{"compound": "rhombohedral Zn₃In₂O₆", "space_group": "R3m, rhombohedral", "method": "r²SCAN", "remark": "without LO-TO splitting", "top zone-centre optical mode [cm^-1]": 714}
{"compound": "triclinic C₁₈H₂₈N₄O₈", "space_group": "P-1, triclinic", "method": "r²SCAN+rVV10 shifted to the HSE06 gap", "photon energy at which the direct absorption coefficient reaches 1 μm⁻¹ [eV]": 6.12, "calculated optical absorption onset relative to Eg [eV]": 0.06, "photon energy at which the direct absorption coefficient reaches 10 μm⁻¹ [eV]": 6.14, "optical absorption coefficient for vertical transitions at a wavelength of 589 nm [per μm]": 0.00, "limiting efficiency of a 0.5-micrometre-thick solar cell based on the direct absorption spectrum [%]": 0.0}
{"compound": "tetragonal Pd₄Cu₃Bi", "space_group": "P4/mmm, tetragonal", "method": "r²SCAN", "partial DOS of Pd 4d states at EF per eV and Pd atom": 0.28, "partial DOS of Cu 3d states at EF per eV and Cu atom": 0.12, "partial DOS of Bi 6s states at EF per eV and Bi atom": 0.11, "partial DOS of Bi 6p states at EF per eV and Bi atom": 0.51}
{"compound": "triclinic KAgCdSeS", "space_group": "P-1, triclinic", "method": "GGA-PBEsol", "mean high-frequency relative permittivity": 5.349, "n_avg (long-wavelength limit, mean over directions)": 2.313}
{"compound": "Cu10Hg3Zn2Sn5S20", "space_group": "C2", "method": "r²SCAN", "energy above the convex hull [meV per atom]": 8, "cohesive energy [eV atom⁻¹]": 3.43, "theoretical density [g cm⁻³]": 5.22, "formation enthalpy with spin-orbit coupling [eV atom⁻¹]": -0.459}
{"compound": "orthorhombic SrBiGaO₄", "space_group": "Cmcm, orthorhombic", "system": "electrons", "method": "r²SCAN with spin–orbit coupling", "S at carrier concentration 1e+18 cm⁻³ and T = 600 K [uV/K]": -547, "S at carrier concentration 1e+19 cm⁻³ and T = 600 K [uV/K]": -350, "S at carrier concentration 1e+20 cm⁻³ and T = 600 K [uV/K]": -168, "S at carrier concentration 1e+21 cm⁻³ and T = 600 K [uV/K]": -57}
{"compound": "monoclinic ScPdP", "space_group": "P2₁/m, monoclinic", "method": "r²SCAN", "density of states at the Fermi energy [per eV per atom]": 0.14}
{"compound": "orthorhombic Mo₂N", "space_group": "Pmm2, orthorhombic", "method": "r²SCAN", "average volume per atom [Å³/atom]": 12.0, "measured": "Mo2N (I41/amd): volume 11.76 Å³/atom (diffraction)"}
{"compound": "monoclinic KSnH", "space_group": "P2₁/m, monoclinic", "method": "r²SCAN", "average volume per atom [Å³/atom]": 27.4}
{"compound": "chalcopyrite MgGeP₂", "system": "antimony replacing germanium (SbGe), at the allowed chemical potentials that minimize its formation energy", "method": "r²SCAN with HSE06 band edges", "defect formation energy ΔHD,q (q = +1, EF = EV) [eV]": 0.07, "defect formation energy ΔHD,q (q = 0, EF = EV) [eV]": 1.71, "defect formation energy ΔHD,q (q = -1, EF = EV) [eV]": 3.55}
{"compound": "trigonal Y₃NiCd₂", "space_group": "P-3m1, trigonal", "method": "r²SCAN", "DOS within ~0.2 eV of EF [states/eV per atom]": 0.616}
{"compound": "cubic RhIrAl₂", "space_group": "Fm-3m, cubic", "method": "r²SCAN", "theoretical density [g cm⁻³]": 10.88, "formation energy with respect to competing phases [meV per atom]": -2, "cohesive energy [eV atom⁻¹]": 6.04, "DOS at the Fermi level [per eV per atom]": 0.29}
{"compound": "orthorhombic KCu₂NbS₄", "space_group": "Ama2, orthorhombic", "method": "r²SCAN", "root-mean-square displacement of K along one axis at 0 K [angstrom]": 0.084, "root-mean-square displacement of Cu along one axis at 0 K [angstrom]": 0.053, "root-mean-square displacement of Nb along one axis at 0 K [angstrom]": 0.038, "root-mean-square displacement of S along one axis at 0 K [angstrom]": 0.058}
{"compound": "Si covered by a-Sc₀.₈Al₀.₂O₁.₅", "method": "r²SCAN with hybrid band edges", "remark": "a learned potential made the glass; this method failed its lab check", "conduction-edge offset (Sc₀.₈Al₀.₂O₁.₅ relative to Si) [eV]": 1.473, "valence-edge offset (barrier for holes) [eV]": 3.447}
{"compound": "As2Se2S", "space_group": "R-3m", "method": "HSE06 with spin–orbit coupling", "intrinsic carrier conc. (T = 600 K) [cm^-3]": 1.1e+16, "intrinsic carrier conc. (T = 900 K) [cm^-3]": 4e+17}
{"compound": "Sn3PS4F3", "space_group": "R3", "method": "r²SCAN", "NLO coefficient d_powder [pm/V]": 10.1, "largest nonlinear optical coefficient d with fundamental and second harmonic polarised in the same direction [pm/V]": 11.7, "Miller's delta [pm/V]": 0.268}